## monoclinic Th₂Mn₂Ge₂C in C2/m, No. 12
DFT (r2SCAN) results
formation enthalpy: -0.60 eV/atom

## cubic SrF₂ in Fm3̄m, No. 225
an estimate of Ce³⁺'s light (PBEsol ΔSCF and a learned potential's force constants) results
estimated Stokes shift for trivalent cerium: 0.08 eV
predicted full width at half maximum of each of the two Ce³⁺ emission sub-bands at 300 K: 117 meV